Simulation summary

At the r²SCAN+rVV10 level, K2PuSnBr8 in P2/m, monoclinic shows an energy above hull of 115 meV/atom, a cohesive energy of 3.23 eV/atom, a density of 4.11 g/cm³ and a formation energy with spin-orbit coupling of -1.490 eV/atom.
At the r2SCAN level, scheelite-type CaSeO4 shows an energy above hull of 0.0 meV/atom, a cohesive energy of 4.48 eV/atom and a density of 4.09 g/cm³. Experiment gives CaSeO4 (I41/a) a density of 3.93 g/cm³ (tetragonal).
At the r²SCAN+rVV10 level, Ca5P2 in C2/c, monoclinic shows an energy above hull of 82 meV/atom, a cohesive energy of 3.49 eV/atom and a density of 2.20 g/cm³.
At the r²SCAN with HSE06 band edges level, a nitrogen antisite on the indium site in In2(CN2)3 in R-3c, rhombohedral (in equilibrium with the phases into which the crystal would decompose) shows a formation energy with Fermi level at valence band top (charge +2) of 6.61 eV, a formation energy with Fermi level at valence band top (charge +1) of 7.07 eV, a formation energy with Fermi level at valence band top (charge 0) of 7.14 eV, a formation energy with Fermi level at valence band top (charge -1) of 9.03 eV and a formation energy with Fermi level at valence band top (charge -2) of 11.87 eV.
According to HSE06 + SOC, electron transport in olivine-type MgAl2S4 has a Seebeck coefficient at 300 K (doping 1e+18 per cm³) of -513 μV/K, a Seebeck coefficient at 300 K (doping 1e+19 per cm³) of -317 μV/K and a Seebeck coefficient at 300 K (doping 1e+20 per cm³) of -137 μV/K.
According to TASK, Li2TlAsS4 in I-42m, tetragonal (+1.5% biaxial strain in the (100) plane) (remark: doubtful) has a hole mass (harmonic mean over directions) of 0.612 m_e.
According to HSEsol, CAl4Br6O in R3m, rhombohedral has a calculated smallest direct gap of 2.979 eV and a hole mass (harmonic mean over directions) of 1.117 m_e.
According to r²SCAN+rVV10, Cs2Na2NpSe4 in C2/m, monoclinic has a magnetisation of 0.12 T.
At the PBEsol+DMFT level, Ta2MnPd9 in P4/mmm, tetragonal shows a largest lasting moment of a d shell in the paramagnet of 4.126 μB and a largest instantaneous moment of a d shell of 4.189 μB.
At the r2SCAN level, MnAu3 in P4/mmm, tetragonal shows a mean Bader charge (Mn) of 1.07 e and a mean Bader charge (Au) of -0.36 e.
According to r2SCAN, Pd5CuAl6 in Cmmm has a permittivity at 633 nm (ε1) of -5.8 and a permittivity at 633 nm (ε2) of 2.9.
According to HSE06, chalcopyrite CuAlSe2 has a volume of 21.9 Å³/atom. When it is measured, the volume is 21.54 Å³/atom (diffraction).
At the r²SCAN+rVV10 level, NaLiBa2Br6 in P21/c, monoclinic shows a nearest neighbours (Li–Br) of 2.61 Å, a nearest neighbours (Na–Br) of 2.81 Å and a nearest neighbours (Ba–Br) of 3.22 Å.
At the r2SCAN level, MoAl6 in Cmcm, orthorhombic shows a plasma frequency of 3.31 eV, a rms Fermi velocity of 4.41 ×10⁵ m/s, a resistivity times mean free path of 21.7 ×10⁻¹⁶ Ω m², a lowest plasma frequency of 3.00 eV, a highest plasma frequency of 3.70 eV and a resistivity times mean free path along best axis of 16.6 ×10⁻¹⁶ Ω m².
According to MACE-MPA-0 (machine-learned potential), RuPd5 in P-62m, hexagonal (+3% uniaxial strain along [11-20]) has an energy relative to the unstrained cell of 5.799 meV/atom and a uniaxial stress, positive in tension of 4.008 GPa.
At the r2SCAN level, Ni2Si in Pnma, orthorhombic shows a permittivity at 633 nm (ε1) of -1.1 and a permittivity at 633 nm (ε2) of 18.
At the r2SCAN level, KB3SeO7 in P21/c, monoclinic (remark: without LO-TO splitting) shows a highest zone-center phonon frequency of 1536 cm-1.
At the HSE06 level, Hf3Cu in P4/mmm, tetragonal shows a formation energy of -0.04 eV/atom.
According to r2SCAN, K4ZrO4 in P-1 has an electron mass (at 25° from the normal to the bc plane) of 0.52 m_e, an electron mass (at 22° from the normal to the ac plane) of 0.56 m_e and an electron mass (at 4° from [101]) of 0.62 m_e.
At the DD-RSH-CAM level, substitutional niobium on the molybdenum site in Y2MoO3(SeO3)3 in P-1, triclinic shows a transition level above valence band (+1/-1) of 2.28 eV and a transition level below conduction band (+1/-1) of 3.09 eV.
At the HSE06 + SOC level, valence-band holes in ZnIn2SeS3 in P2/m, monoclinic shows a Seebeck coefficient at 300 K (doping 1e+18 per cm³) of 488 μV/K, a Seebeck coefficient at 300 K (doping 1e+19 per cm³) of 292 μV/K, a Seebeck coefficient at 300 K (doping 1e+20 per cm³) of 117 μV/K and a Seebeck coefficient at 300 K (doping 1e+21 per cm³) of 56 μV/K.
At the r2SCAN level, BaS3 in Aea2, orthorhombic (+2.4% uniaxial strain along [010], other dimensions held) (remark: without LO-TO splitting) shows a highest zone-center phonon frequency of 475 cm-1.
According to r²SCAN+rVV10 and r²SCAN, Ba2BiAlSe5 in Cmc21 has a strongest infrared line of 253 cm-1, a strongest infrared line's intensity of 420 km/mol, a total infrared intensity of 2489 km/mol and a highest polar longitudinal frequency of 397 cm-1.
At the r²SCAN+rVV10 level, a tetragonal BaTiO3(110)/hexagonal InN(11-20) stack shows a work of separation of 1.33 J/m², a shortest distance across of 2.10 Å and an interface dipole of -0.555 eV.